| compound | symmetry | method | energy of formation [eV per atom] | lab value |
|---|---|---|---|---|
| CaI₂·H₂O | Imm2 | r2SCAN+rVV10 | -1.4 | - |
| TlNdO₂ | Fd3̄m | r2SCAN+rVV10 | -2.4 | - |
| cubic perovskite CaNiH₃ | - | GGA-PBEsol | -0.6 | - |
| GaAl2As2Sb | I-4m2 | DFT-LDA | -0.3 | - |
| ordered Mg₀.₅Zn₀.₅Rh | Fm3̄m | r2SCAN meta-GGA | -0.5 | - |
| MgPdCl6 | R3 | r2SCAN+rVV10 | -1.2 | - |
| ferric fluoride | Fd3̄m | r2SCAN meta-GGA | -2.6 | FeF3 (D0_12, R-3c): formation enthalpy = -1041.8 kJ/mol (298 K) |
| gallium chloride | C2/m | r2SCAN+D4 | -1.3 | formation enthalpy = -525 kJ/mol (298 K, thermochemical tables) |
| NaFe₄ScO₈ | R3m | r2SCAN meta-GGA | -2.0 | - |
| RbNaGe₂O₃ | R32 | r2SCAN meta-GGA | -1.6 | - |
| La₂VMoO₆ | P2₁/c | r2SCAN+U | -3.1 | - |
| distrontium silicide | P2₁/c | r2SCAN meta-GGA | -0.4 | Sr2Si (Pnma): formation enthalpy = -119.1 kJ/mol (powder, 298 K, Knudsen effusion mass spectrometry and weight loss) |
| Cd2AsCl | R-3m | AM05 | -0.3 | - |
| vacancy-ordered double perovskite rubidium hexabromoplatinate(IV) | Fm3̄m | r2SCAN+rVV10 | -1.2 | - |
| ordered K₀.₅Li₀.₅N | P4₂/mmc | GGA-PBE | 0.0 | - |
| AgTcF₇ | P1̄ | r2SCAN+rVV10 | -2.0 | - |